DFT (PBEsol) predicts that CdLaPt2Al2 (space group P-3m1) has a bulk modulus of 110 GPa. r²SCAN+rVV10 predicts that C14H14S2 (space group P21) has a bulk modulus of 10 GPa. DFT (r2SCAN) gives Sc3ZnIn (space group Cmcm) a bulk modulus of 71 GPa. r²SCAN+rVV10 predicts that CsFe2Se3 (space group Cmcm) has a bulk modulus of 20 GPa. MACE-MPA-0 (machine-learned potential) predicts that Sc6Ir5 (space group Immm) has a bulk modulus of 140 GPa. vdW-DF-cx predicts that calcium hexaboride (space group Pm-3m) has a bulk modulus of 150 GPa. In experiments on CaB6 (Pm-3m), the bulk modulus is 170 GPa (powder, synchrotron XRD in a diamond anvil cell at room temperature). DFT (r2SCAN) predicts that Ba3PbMgUO9 (space group P4/nmm) has a bulk modulus of 117 GPa. DFT (r2SCAN) predicts that Nb2MoRh (space group P4/mmm) has a bulk modulus of 227 GPa. DFT (r2SCAN) predicts that YCu4Al2 (space group I4/mmm) has a bulk modulus of 120 GPa. r²SCAN+rVV10 gives Ta2As (space group P4/nmm) a bulk modulus of 141 GPa. DFT (PBEsol) gives Cd4Mg2Se3STe2 (space group C2) a bulk modulus of 47 GPa. DFT (r2SCAN) predicts that Fe2Be (space group I4/mcm) has a bulk modulus of 154 GPa. SevenNet-0 (machine-learned potential) gives BaCaMnZn2As2O2 (space group I4mm) a bulk modulus of 58 GPa. DFT (r2SCAN) gives ScHfSiAs (space group R3m) a bulk modulus of 103 GPa. DFT (r2SCAN) predicts that SrPdInGa (space group R3m) has a bulk modulus of 56 GPa. DFT (r2SCAN) predicts that Ag2Sc2SnS6 (space group C2/m) has a bulk modulus of 37 GPa. DFT (PBEsol) gives Sc3Ru2Si (space group P4/mmm) a bulk modulus of 138 GPa. r²SCAN+rVV10 gives C20H22N4O6 (space group P-1) a bulk modulus of 14 GPa. DFT (r2SCAN) predicts that La8Au2Si (space group C2/m) has a bulk modulus of 36 GPa. DFT (PBEsol) predicts that InSn3Se4 (space group P4/mmm) has a bulk modulus of 56 GPa. PET-OMat-S (machine-learned potential) gives InGeBi (space group Cm) (on the lattice of InGeSb) a bulk modulus of 54 GPa. DFT (r2SCAN) gives double perovskite LiLa2TaO6 a bulk modulus of 103 GPa. DFT (r2SCAN) predicts that LaNiSb (space group F-43m) has a bulk modulus of 84 GPa. BEEF-vdW gives titanite-type CaSi2O5 (space group C2/c) a bulk modulus of 160 GPa. In experiments on it, the bulk modulus is 178.2 GPa (single crystal, single-crystal X-ray diffraction to 5.9 GPa).